{"formula": "wurtzite BP", "sg": "P63mc", "xc": "DFT (LDA)", "entropy at 298.15 K [J/(mol K)]": 19.720, "measured": "BP (zincblende, F-43m): standard entropy = 26.8 J/(mol K) (298.15 K)"}
{"formula": "perovskite-type YRh3B", "xc": "PET-OMAD-S (machine-learned potential)", "lowest optical phonon at the zone centre (negative if imaginary) [cm⁻¹]": 122.1, "mean linear thermal expansion coefficient at 300 K [10⁻⁶/K]": 7.509, "mean Grüneisen parameter at 300 K": 1.665, "heat capacity at constant pressure at 300 K [J/(mol K)]": 110.00, "entropy at 298.15 K [J/(mol K)]": 145.05}
{"formula": "Na2Li2Cu2Se3", "sg": "I4mm", "case": "temperature: 300", "xc": "self-consistent phonons (a learned potential corrected by r2SCAN, on DFT's structure as the potential relaxed it when warm)", "vibrational free energy at 300 K by SCPH in a potential corrected to r2SCAN [meV per atom]": -27.7, "vibrational entropy at 300 K by SCPH in a potential corrected to r2SCAN [J/(mol K)]": 316.8}
{"formula": "AlB2-type TaB2", "sg": "P6/mmm", "case": "at 9 GPa", "xc": "DFT-PBEsol", "entropy at 298.15 K [J/(mol K)]": 45.18, "measured": "TaB2 (P6/mmm) at ambient pressure: standard entropy = 44.4 J/(mol K) (298 K)"}
{"formula": "LiF", "sg": "Fm-3m", "xc": "r2SCAN, harmonic, at constant volume", "harmonic heat capacity at 298 K by r2SCAN [J/(mol K)]": 39.8, "measured": "heat capacity = 41.6 J/(mol K) (298 K)"}
{"formula": "LiPdGa2", "sg": "Fm-3m", "xc": "DFT-PBEsol", "lowest optical phonon at the zone centre (negative if imaginary) [cm⁻¹]": 147.4, "mean linear thermal expansion coefficient at 300 K [10⁻⁶/K]": 18.86, "mean Grüneisen parameter at 300 K": 2.054, "heat capacity at constant pressure at 300 K [J/(mol K)]": 95.60, "entropy at 298.15 K [J/(mol K)]": 134.48}
{"formula": "half-Heusler MgCuSn", "xc": "PET-MAD, by thermodynamic integration", "melting point by a universal potential [K]": 901, "heat of fusion by a universal potential [kJ/mol]": 58.8, "change of volume on melting by a universal potential [%]": 2.8}
{"formula": "chalcopyrite CdSnP2", "xc": "a learned potential, harmonic, at constant volume, on a structure that the potential relaxed and DFT didn't", "harmonic heat capacity at 298 K by a learned potential [J/(mol K)]": 90.0}
{"formula": "Sc3Cu4Si4", "sg": "Immm", "xc": "PBEsol, quasi-harmonic to first order, at constant pressure, with the electrons' part, if any", "heat capacity at constant pressure at 300 K by PBEsol [J/(mol K)]": 251}
{"formula": "smithsonite (ZnCO3)", "xc": "DFT-PBEsol", "mean linear thermal expansion coefficient at 300 K [10⁻⁶/K]": 10.82, "mean Grüneisen parameter at 300 K": 1.454, "heat capacity at constant pressure at 300 K [J/(mol K)]": 80.05, "entropy at 298.15 K [J/(mol K)]": 80.85, "measured": "linear thermal expansion coefficient = 23.51 10⁻⁶/K (calcite type, along c, 298 K), heat capacity = 80.17 J/(mol K) (298 K), standard entropy = 82.4 J/(mol K) (298.15 K)"}
{"formula": "Y2ZrH8", "sg": "R-3m", "xc": "a learned potential, harmonic, on a structure that the potential relaxed and DFT didn't", "ratio of the lowest phonon gap's upper edge to its lower (1 if there is no gap) by a learned potential": 1.26, "zero-point energy by a learned potential [meV per atom]": 154.3, "vibrational entropy at 298 K by a learned potential [J/(mol K)]": 113}
{"formula": "rock-salt RbBr", "sg": "Fm-3m", "xc": "DFT-PBEsol", "mean linear thermal expansion coefficient at 300 K [10⁻⁶/K]": 38.42, "mean Grüneisen parameter at 300 K": 1.567, "heat capacity at constant pressure at 300 K [J/(mol K)]": 52.08, "entropy at 298.15 K [J/(mol K)]": 108.18, "measured": "linear thermal expansion coefficient = 36.98 10⁻⁶/K (rock-salt, single crystal, 270 K, interferometry), Grüneisen parameter = 1.5 (298.15 K, thermodynamic), heat capacity = 52.84 J/(mol K) (298 K), standard entropy = 110 J/(mol K) (298 K)"}
{"formula": "AlBAs2", "sg": "P-4m2", "xc": "PET-OMAD-S (machine-learned potential)", "mean linear thermal expansion coefficient at 300 K [10⁻⁶/K]": 4.169, "mean Grüneisen parameter at 300 K": 0.599, "heat capacity at constant pressure at 300 K [J/(mol K)]": 82.28, "entropy at 298.15 K [J/(mol K)]": 92.28}
{"formula": "Y3Cu3Sb4", "sg": "I-43d", "case": "element: Sb", "xc": "r2SCAN, harmonic, at constant volume", "harmonic heat capacity at 298 K by r2SCAN [J/(mol K)]": 240}
{"formula": "zinc-blende GaN", "sg": "F-43m", "xc": "r2SCAN, harmonic", "vibrational entropy at 298 K by r2SCAN [J/(mol K)]": 32.0, "lowest phonon among the waves that double the cell (negative if imaginary) by r2SCAN [cm⁻¹]": 140, "highest phonon at Γ without the LO shift by r2SCAN [cm⁻¹]": 546, "mean phonon frequency by r2SCAN [cm⁻¹]": 422, "zero-point energy by r2SCAN [meV per atom]": 78.5, "most imaginary phonon (negative, or 0 if there is none) by r2SCAN [cm⁻¹]": 0, "measured": "highest zone-centre phonon = 552 cm⁻¹; GaN (P63mc): standard entropy = 36.4 J/(mol K) (at 298 K, by low-temperature heat-capacity calorimetry)"}
{"formula": "NaCl-type ScSb", "case": "at 4.5 GPa", "xc": "PET-OMAD-S (machine-learned potential)", "mean linear thermal expansion coefficient at 300 K [10⁻⁶/K]": 8.112, "mean Grüneisen parameter at 300 K": 1.234, "heat capacity at constant pressure at 300 K [J/(mol K)]": 47.38, "entropy at 298.15 K [J/(mol K)]": 67.54}
{"formula": "Al2SnSb2", "sg": "Pnma", "case": "temperature: 300", "xc": "PET-MAD, anharmonic (SCPH), at 300 K, on a structure that the potential relaxed and DFT didn't", "volume at 300 K by SCPH in a learned potential [Å³ per atom]": 30.79, "vibrational entropy at 300 K by SCPH in a learned potential [J/(mol K)]": 175.0}
{"formula": "Pt2CuAl", "sg": "I4/mmm", "xc": "r2SCAN, harmonic", "ratio of the lowest phonon gap's upper edge to its lower (1 if there is no gap) by r2SCAN": 1.15, "zero-point energy by r2SCAN [meV per atom]": 31.1, "vibrational entropy at 298 K by r2SCAN [J/(mol K)]": 136.8}
{"formula": "LiBeBO3", "sg": "Cc", "xc": "r2SCAN, harmonic", "ratio of the lowest phonon gap's upper edge to its lower (1 if there is no gap) by r2SCAN": 1, "zero-point energy by r2SCAN [meV per atom]": 114.6, "vibrational entropy at 298 K by r2SCAN [J/(mol K)]": 49.2}
{"formula": "BaHgO2", "sg": "R-3m", "xc": "PET-OMAD-S (machine-learned potential)", "entropy at 298.15 K [J/(mol K)]": 140.16}
{"formula": "zinc-blende InP", "sg": "F-43m", "xc": "DFT-PBEsol", "mean linear thermal expansion coefficient at 300 K [10⁻⁶/K]": 4.497, "mean Grüneisen parameter at 300 K": 0.609, "heat capacity at constant pressure at 300 K [J/(mol K)]": 45.32, "entropy at 298.15 K [J/(mol K)]": 64.54, "measured": "linear thermal expansion coefficient = 4.6 10⁻⁶/K (300 K), Grüneisen parameter = 0.6 (high-temperature value, thermal expansion), heat capacity = 45.8 J/(mol K), standard entropy = 14.28 cal/(mol K) (298 K)"}
{"formula": "bcc Cr", "case": "at 4 GPa", "xc": "DFT-PBEsol", "mean linear thermal expansion coefficient at 300 K [10⁻⁶/K]": 5.858, "mean Grüneisen parameter at 300 K": 1.577, "heat capacity at constant pressure at 300 K [J/(mol K)]": 22.39, "entropy at 298.15 K [J/(mol K)]": 21.61, "measured": "Cr (Im-3m) at ambient pressure: linear thermal expansion coefficient = 6.2 10⁻⁶/K (273 to 373 K), Grüneisen parameter = 1.3 (from cV/beta extrapolated to 0 K), heat capacity = 23.9 J/(mol K) (at STP), standard entropy = 23.77 J/(mol K)"}
{"formula": "CuS", "sg": "F-43m", "xc": "PBEsol, quasi-harmonic to first order, at constant pressure, with the electrons' part, if any", "heat capacity at constant pressure at 300 K by PBEsol [J/(mol K)]": 46.4, "measured": "CuS (P63/mmc): heat capacity = 11.89 cal/(mol K) (298 K, mean value over a temperature interval)"}
{"formula": "wurtzite MgTe", "sg": "P63mc", "xc": "DFT-PBEsol", "entropy at 298.15 K [J/(mol K)]": 78.26, "measured": "standard entropy = 74.5 J/(mol K) (hexagonal, 298 K)"}